Task: estimate the GW (G0W0@r2SCAN) result for Sr$_2$SnO$_4$ (distrontium stannate) in P2$_1$/m, monoclinic (P = 4 GPa).
Answer: computed minimum direct band gap 4.706 eV
Experimentally, Sr2SnO4 (Cmce) at ambient pressure has an optical gap of 4.6 eV (roughly, at an unstated temperature, by optical absorption).

Task: estimate the r²SCAN result for CaPbO$_3$ (calcium metaplumbate) in Pnma, orthorhombic.
Answer: conduction-band effective mass 0.49 m0

Q: What does r²SCAN give for ordered Ba$_{2.5}$Sr$_{0.5}$Zn$_2$ in P4/mmm, tetragonal?
A: The principal component of the electric field gradient at the strontium site is -0.72 ×10²¹ V/m², the Sr-site field-gradient asymmetry parameter is 0.00, the magnitude of the Sr quadrupole coupling constant is 5.29 MHz and the highest Sr NQR frequency is 0.882 MHz.

Task: estimate the r²SCAN result for YZnGa in Immm, orthorhombic.
Answer: ε$_2$^inter(0.5 eV) 59, ε$_2$^inter(0.75 eV) 20, ε$_2$^inter(1 eV) 17, ε$_2$^inter(1.25 eV) 18, ε$_2$^inter(1.5 eV) 26 and ε$_2$^inter(2 eV) 12

Task: estimate the r²SCAN result for BaZnIn2Al in I-4m2.
Answer: R(450 nm) 59 %, R(550 nm) 58 %, R(633 nm) 59 % and R(650 nm) 59 %

Task: estimate the r2SCAN+rVV10 result for cubic LaPd$_3$ (111)/corundum-type Mg$_4$Nb$_2$O$_9$ (0001) (remark: this method failed a lab check: work of separation).
Answer: ideal work of separation 1.26 J m-2

Task: estimate the r²SCAN result for V$_3$Mn$_4$Al in Pmmm, orthorhombic.
Answer: principal component of the electric field gradient at the aluminum site 1.04 ×10²¹ V/m², Al-site field-gradient asymmetry parameter 0.53, magnitude of the Al quadrupole coupling constant 3.69 MHz and highest Al NQR frequency 1.05 MHz

Task: estimate the HSE result for Li$_\text{Al}$-O$_\text{N}$ in AlN (aluminium nitride).
Answer: total magnetisation (charge state 0) 1 μ_B and total magnetisation (charge state -1) 0 μ_B

Q: What does r²SCAN give for Sr$_3$Zn$_2$Ga$_2$ in C2/m, monoclinic?
A: The principal component of the electric field gradient at the zinc site is -6.30 ×10²¹ V/m², the Zn-site field-gradient asymmetry parameter is 0.87, the magnitude of the Zn quadrupole coupling constant is 18.6 MHz, the highest Zn NQR frequency is 5.03 MHz, the principal component of the electric field gradient at the gallium site is 3.47 ×10²¹ V/m² and the Ga-site field-gradient asymmetry parameter is 0.14.

Q: What does r2SCAN+rVV10 give for amorphous Hf$_{21.4}$Zr$_{9.2}$Y$_{3.4}$O$_{66.1}$ (remark: a learned potential made the glass)?
A: The glass-limit thermal conductivity at 300 K from Cahill's formula is 0.95 W m-1 K-1, the Cahill-Pohl lower limit to the thermal conductivity at high T is 1.1 W m-1 K-1, the longitudinal speed of sound is 4.97 km s⁻¹ and the transverse speed of sound is 2.65 km s⁻¹.

Q: What does r2SCAN+rVV10 give for K$_2$Cu$_2$HfTe$_4$ in C222, orthorhombic?
A: The distance between the nearest copper and tellurium atoms is 2.64 Å, the distance between the nearest hafnium and tellurium atoms is 2.71 Å and the distance between the nearest potassium and tellurium atoms is 3.64 Å.

Task: estimate the HSE result for ScAsTe in P4/nmm, tetragonal.
Answer: formation enthalpy -1.11 eV atom⁻¹